[experimental] K2Ca2C3O9 (R3, hexagonal axes, 96 atoms per cell, 293 K, diffraction): volume of the unit cell = 1263 Å³, or 13.15 Å³ per atom
[experimental] Ba2YGaTe5 (Cmc21, 36 atoms per cell, 153 K, diffraction): volume of the unit cell = 1250 Å³, or 34.73 Å³ per atom
[experimental] TiS (P63/mmc, 4 atoms per cell, diffraction): volume of the unit cell = 60.74 Å³, or 15.18 Å³ per atom
[experimental] NaLiCO3 (P-6m2, 18 atoms per cell, diffraction): volume of the unit cell = 191.3 Å³, or 10.63 Å³ per atom
[experimental] Bi2Te3 (tetradymite, R-3m, hexagonal axes, 15 atoms per cell, 298 K): volume of the unit cell = 505.9 Å³, or 33.73 Å³ per atom
[experimental] CsUV3O11 (P21/c, 64 atoms per cell, diffraction): volume of the unit cell = 940.7 Å³, or 14.70 Å³ per atom
[experimental] Rb2AgAs3Se6 (P21/c, 48 atoms per cell, diffraction): volume of the unit cell = 1406 Å³, or 29.29 Å³ per atom
[experimental] SiC (R3m, hexagonal axes, 150 atoms per cell, diffraction): volume of the unit cell = 1554 Å³, or 10.36 Å³ per atom
[experimental] Cs2ReF6 (trigonal, P-3m1, Z = 1): volume of the unit cell = 172.6 Å³, or 19.18 Å³ per atom
[experimental] TbB12 (UB12 type, Fm-3m, Z = 4, 78 K): volume of the unit cell = 422.6 Å³, or 8.13 Å³ per atom
[experimental] Mn5O8 (C2/m, Z = 2, diffraction): volume of the unit cell = 271 Å³, or 10.42 Å³ per atom
[experimental] Be (α, P63/mmc, 2 atoms per cell): volume of the unit cell = 16.23 Å³, or 8.11 Å³ per atom
[experimental] CeIrAl4Si2 (tetragonal KCu4S3 type, P4/mmm, Z = 1, 30 K, neutron powder diffraction): volume of the unit cell = 143.3 Å³, or 17.91 Å³ per atom
[experimental] SiPb2Se4 (P21/c, 28 atoms per cell, diffraction): volume of the unit cell = 783.2 Å³, or 27.97 Å³ per atom
[experimental] ZrIrSn (P-62c, Z = 6, single crystal, single-crystal X-ray diffraction): volume of the unit cell = 339.9 Å³, or 18.88 Å³ per atom
[experimental] Pu2O3 (A-type rare earth oxide, P-3m1, Z = 1): volume of the unit cell = 76.07 Å³, or 15.21 Å³ per atom
[experimental] CrSi2 (P6422, Z = 3, diffraction): volume of the unit cell = 108.1 Å³, or 12.02 Å³ per atom
[experimental] TiTc (Pm-3m, 2 atoms per cell, diffraction): volume of the unit cell = 30.08 Å³, or 15.04 Å³ per atom
[experimental] Sr9Zn4Cu2O14 (C2/m, 58 atoms per cell, diffraction): volume of the unit cell = 895.4 Å³, or 15.44 Å³ per atom
[experimental] Cs2NaScCl6 (elpasolite (cubic K2NaAlF6 type), Fm-3m, 40 atoms per cell, powder X-ray diffraction): volume of the unit cell = 1154 Å³, or 28.84 Å³ per atom
[experimental] ZnTe (zinc blende, F-43m, Z = 4): volume of the unit cell = 223.6 Å³, or 27.96 Å³ per atom
[experimental] UH14C3S2N2O11 (P2/c, Z = 2, 150 K, diffraction): volume of the unit cell = 625.4 Å³, or 9.48 Å³ per atom
[experimental] Rb3Sb (BiF3 type, Fm-3m, 16 atoms per cell): volume of the unit cell = 690.8 Å³, or 43.18 Å³ per atom
[experimental] NdCu3Ru4O12 (Im-3, Z = 2, 295 K, powder X-ray diffraction): volume of the unit cell = 414.7 Å³, or 10.37 Å³ per atom
[experimental] K2PbNi(NO2)6 (J2_1 or related cubic structure, Fm-3, Z = 4): volume of the unit cell = 1181 Å³, or 13.42 Å³ per atom
[experimental] ErH2 (fluorite, Fm-3m, 12 atoms per cell, 298 K): volume of the unit cell = 134.8 Å³, or 11.24 Å³ per atom
[experimental] UNi7B4O16 (Pnnm, Z = 2, diffraction): volume of the unit cell = 532.9 Å³, or 9.52 Å³ per atom
[experimental] Rb2TiCl6 (Fm-3m, Z = 4, diffraction): volume of the unit cell = 976.8 Å³, or 27.13 Å³ per atom
[experimental] LuN (NaCl type, Fm-3m, Z = 4): volume of the unit cell = 107.4 Å³, or 13.42 Å³ per atom
[experimental] ZnS (sphalerite, F-43m, Z = 4, containing 0.16 wt% Fe): volume of the unit cell = 159.5 Å³, or 19.94 Å³ per atom
[experimental] MgNi2H3 (Cmce, 24 atoms per cell): volume of the unit cell = 189.1 Å³, or 7.88 Å³ per atom
[experimental] KPrS2 (R-3m, hexagonal axes, 12 atoms per cell, 302 K, diffraction): volume of the unit cell = 333.2 Å³, or 27.77 Å³ per atom